DFT results

Q: What does r²SCAN give for Cd4TlP3 (P4/mmm)?
A: The atomic volume is 24.5 Å3/atom.

Task: estimate the r²SCAN result for Rh1 Ru1 Ta1 Ti1 (P4mm).
Answer: atomic volume 15.1 Å3/atom

Q: What does r2SCAN+rVV10 give for PbIBr (lead bromide iodide) (Pnma)?
A: The atomic volume is 32.7 Å3/atom.

Q: What does GGA-PBEsol give for zinc-blende indium phosphide (F-43m)?
A: The atomic volume is 25.4 Å3/atom.
Measurements on it find a volume of 25.03 Å³/atom (diffraction).